Simulation summary

Within PBEsol, tetragonal YNi$_{4}$P$_{2}$ (space group P4$_{2}$/mnm) is found to have a shear modulus of 91 GPa and a Young's modulus of 235 GPa. Within r²SCAN, cubic Mg$_{6}$Sb$_{2}$PN (space group Fm$\bar{3}$m) is found to have a shear modulus of 45.9 GPa, a Young's modulus of 113 GPa, a Poisson ratio of 0.23, a density of 3.73 g/cm³, a hydrostatic bulk modulus of 69.3 GPa and a universal anisotropy index of 0.09. rhombohedral V$_{3}$C$_{2}$ (space group R$\bar{3}$c) was studied in r²SCAN, where its shear modulus equals 130 GPa, its Young's modulus equals 336 GPa, its Poisson ratio equals 0.30, its density equals 5.78 g/cm³, its hydrostatic bulk modulus equals 274 GPa and its universal anisotropy index equals 0.13. monoclinic SrZr$_{4}$N$_{6}$ (space group P2/m) was studied in r²SCAN, where its shear modulus equals 82 GPa and its Young's modulus equals 209 GPa. Within r²SCAN, tetragonal ScSn$_{2}$ (space group I4$_{1}$/amd) is found to have a shear modulus of 40 GPa and a Young's modulus of 100 GPa. orthorhombic C$_{13}$H$_{14}$Cl$_{2}$CoN$_{2}$ (space group Imm2) was studied in r2SCAN+rVV10, where its shear modulus equals 9.1 GPa, its Young's modulus equals 22.9 GPa, its Poisson ratio equals 0.26, its density equals 1.75 g/cm³, its hydrostatic bulk modulus equals 15.2 GPa and its universal anisotropy index equals 0.69. cubic RhAl$_{2}$ (space group Fd$\bar{3}$m) was studied in r²SCAN, where its shear modulus equals 66.6 GPa, its Young's modulus equals 173 GPa, its Poisson ratio equals 0.30, its density equals 5.84 g/cm³, its hydrostatic bulk modulus equals 142 GPa and its universal anisotropy index equals 0.09. Within r2SCAN+rVV10, monoclinic FeNbTe$_{3}$ (space group P2$_{1}$/m) is found to have a shear modulus of 21 GPa and a Young's modulus of 50 GPa. Within r2SCAN+U, monoclinic Li$_{3}$CrV$_{2}$O$_{6}$ (space group C2/m) is found to have a shear modulus of 83 GPa and a Young's modulus of 206 GPa. NiCrO4 (space group Cmcm) was studied in r2SCAN+U, where its shear modulus equals 53.8 GPa, its Young's modulus equals 133 GPa, its Poisson ratio equals 0.24, its density equals 4.19 g/cm³, its hydrostatic bulk modulus equals 78.9 GPa and its universal anisotropy index equals 0.38. Within r²SCAN, YZnAl (space group P-6m2) is found to have a shear modulus of 60.2 GPa, a Young's modulus of 143 GPa, a Poisson ratio of 0.19, a density of 4.88 g/cm³, a hydrostatic bulk modulus of 74.3 GPa and a universal anisotropy index of 0.60. Within r²SCAN, tetragonal La$_{2}$ScIr$_{4}$Ge$_{3}$ (space group P$\bar{4}$m2) is found to have a shear modulus of 52.6 GPa, a Young's modulus of 141 GPa, a Poisson ratio of 0.34, a density of 11.3 g/cm³, a hydrostatic bulk modulus of 149 GPa and a universal anisotropy index of 0.08. tetragonal Li$_{6}$Si$_{2}$O$_{7}$ (space group P$\bar{4}$2$_{1}$m) was studied in r²SCAN, where its shear modulus equals 60.7 GPa, its Young's modulus equals 148 GPa, its Poisson ratio equals 0.22, its density equals 2.44 g/cm³, its hydrostatic bulk modulus equals 86.1 GPa and its universal anisotropy index equals 0.38. SrYPd4In2 (space group P-6m2) was studied in r²SCAN, where its shear modulus equals 29.8 GPa, its Young's modulus equals 78.5 GPa, its Poisson ratio equals 0.32, its density equals 7.95 g/cm³, its hydrostatic bulk modulus equals 67.9 GPa and its universal anisotropy index equals 0.27. monoclinic La$_{2}$AlGe$_{2}$ (space group C2/m) was studied in r²SCAN, where its shear modulus equals 42.7 GPa, its Young's modulus equals 105 GPa, its Poisson ratio equals 0.23, its density equals 5.87 g/cm³, its hydrostatic bulk modulus equals 65.3 GPa and its universal anisotropy index equals 0.66. Within r2SCAN+rVV10, γ-AlO(OH) (space group Cmc2$_{1}$) is found to have a shear modulus of 76.8 GPa, a Young's modulus of 189 GPa, a Poisson ratio of 0.23, a density of 3.14 g/cm³, a hydrostatic bulk modulus of 103 GPa and a universal anisotropy index of 4.0. In the lab, AlO(OH) (Pmn21) shows a shear modulus of 145.2 GPa (single crystal, Brillouin scattering). In the lab, AlO(OH) (diaspore, Pnma) shows a density of 3.4 g/cm³. In the lab, AlO(OH) (phase not stated) shows a bulk modulus of 134 GPa. Within r²SCAN, ZrNiCu (space group Cmcm) is found to have a shear modulus of 58.5 GPa, a Young's modulus of 156 GPa, a Poisson ratio of 0.33, a density of 8.02 g/cm³, a hydrostatic bulk modulus of 157 GPa and a universal anisotropy index of 0.34. orthorhombic Fe$_{2}$Ga$_{5}$N$_{7}$ (space group Imm2) was studied in r²SCAN, where its shear modulus equals 93 GPa and its Young's modulus equals 240 GPa. rhombohedral La$_{2}$Rh (space group R$\bar{3}$m) was studied in r²SCAN, where its shear modulus equals 13.2 GPa, its Young's modulus equals 33.9 GPa, its Poisson ratio equals 0.29, its density equals 6.55 g/cm³, its hydrostatic bulk modulus equals 19.9 GPa and its universal anisotropy index equals 2.3. Within r²SCAN, tetragonal Ti$_{8}$Ni$_{3}$Pd (space group P4/mmm) is found to have a shear modulus of 61.0 GPa, a Young's modulus of 161 GPa, a Poisson ratio of 0.32, a density of 6.21 g/cm³, a hydrostatic bulk modulus of 151 GPa and a universal anisotropy index of 0.83. orthorhombic SrPtCd (space group Pnma) was studied in r²SCAN, where its shear modulus equals 25.7 GPa, its Young's modulus equals 68.4 GPa, its Poisson ratio equals 0.33, its density equals 9.01 g/cm³, its hydrostatic bulk modulus equals 66.6 GPa and its universal anisotropy index equals 0.61. La2Rh4GaP3 (space group P-4m2) was studied in r²SCAN, where its shear modulus equals 54.1 GPa, its Young's modulus equals 146 GPa, its Poisson ratio equals 0.35, its density equals 8.22 g/cm³, its hydrostatic bulk modulus equals 157 GPa and its universal anisotropy index equals 0.47. Within r²SCAN, tetragonal MgPd$_{12}$Bi$_{3}$ (space group P4/mmm) is found to have a shear modulus of 46.1 GPa, a Young's modulus of 125 GPa, a Poisson ratio of 0.35, a density of 12 g/cm³, a hydrostatic bulk modulus of 142 GPa and a universal anisotropy index of 0.25. monoclinic Dy$_{2}$Rh$_{3}$Si$_{5}$ (space group C2/c) was studied in r²SCAN, where its shear modulus equals 74.3 GPa, its Young's modulus equals 193 GPa, its Poisson ratio equals 0.30, its density equals 7.94 g/cm³, its hydrostatic bulk modulus equals 159 GPa and its universal anisotropy index equals 0.25.